{"compound": "CuPd4", "space_group": "Fmmm", "method": "optB88-vdW", "density of states within about 0.4 eV of the Fermi level [states/eV per atom]": 1.418}
{"compound": "Pb2Pd3Se2", "space_group": "R-3m", "system": "Ge_Pb (6-fold site), 1 in every 8 substituted", "method": "r²SCAN", "density of states within about 0.4 eV of the Fermi level [states/eV per atom]": 0.353}
{"compound": "Au3LaLuSc", "space_group": "I4/mmm", "method": "r2SCAN+SOC", "density of states within about 0.4 eV of the Fermi level [states/eV per atom]": 0.703}
{"compound": "rutile O2W", "space_group": "P42/mnm", "system": "S_O, 25% S doping", "method": "HSE", "density of states within about 0.4 eV of the Fermi level [states/eV per atom]": 0.220}
{"compound": "GeRu2Si", "space_group": "R-3m", "system": "superlattice with 2/2 periodicity", "method": "GGA-PBEsol", "density of states within about 0.4 eV of the Fermi level [states/eV per atom]": 0.198}
{"compound": "ScZn2", "space_group": "P-62m", "system": "W_Sc, 1 in every 9 substituted", "method": "GGA-PBEsol", "density of states within about 0.4 eV of the Fermi level [states/eV per atom]": 0.508}
{"compound": "AgCu3K4", "space_group": "Pmm2", "method": "BEEF-vdW", "density of states within about 0.4 eV of the Fermi level [states/eV per atom]": 0.363}
{"compound": "CuNb6Ni2Pt3", "space_group": "C2/m", "method": "HISS", "density of states within about 0.4 eV of the Fermi level [states/eV per atom]": 0.460, "energy of mixing from Nb2PtNi and Nb2PtCu in the P4/mmm structure [meV/atom]": -0.875}
{"compound": "GeSi4Sn3", "space_group": "Pmm2", "system": "V_Ge^{0}, 32 atoms per supercell", "method": "r²SCAN", "density of states within about 0.4 eV of the Fermi level [states/eV per atom]": 0.191}
{"compound": "IrSrTi", "space_group": "P4/nmm", "system": "Zr_Ti, 1 in every 8 substituted", "method": "r²SCAN", "density of states within about 0.4 eV of the Fermi level [states/eV per atom]": 0.861}
{"compound": "CuSiY", "space_group": "P63/mmc", "system": "V_Cu^{0}, 24 atoms per supercell", "method": "GGA-PBEsol", "density of states within about 0.4 eV of the Fermi level [states/eV per atom]": 0.445}
{"compound": "La3MgO", "space_group": "Pm-3m", "method": "DFT-LDA", "density of states within about 0.4 eV of the Fermi level [states/eV per atom]": 0.801}
{"compound": "NbS5Se3W3", "space_group": "P3m1", "system": "V_W^{0} (site 3 of 3), 36 atoms per supercell", "method": "GFN1-xTB (tight binding)", "density of states within about 0.4 eV of the Fermi level [states/eV per atom]": 0.473}
{"compound": "BaSr2MgAg2", "space_group": "I4mm", "method": "SG4", "density of states within about 0.4 eV of the Fermi level [states/eV per atom]": 0.791, "energy of mixing from Ba3MgAg2 and Sr3MgAg2 in the P4/mmm structure [meV/atom]": 2.302}
{"compound": "Sr2AlInBi4", "space_group": "P4/mmm", "system": "1 + 1 superlattice", "method": "mTASK", "remark": "doubtful: the k-mesh, or the interpolation on it, may be too coarse", "density of states within about 0.4 eV of the Fermi level [states/eV per atom]": 0.424}
{"compound": "Cr2GaN", "space_group": "R3m", "system": "spins ferromagnetic", "method": "GGA-PBEsol", "density of states within about 0.4 eV of the Fermi level [states/eV per atom]": 1.036, "spin polarisation near the Fermi level [%]": 8.75, "largest spin moment on one atom [μB]": 0.298, "lab value": "Cr2GaN (P63/mmc): ordered moment 1.56 μB (for Cr, 6 K, neutron powder diffraction)"}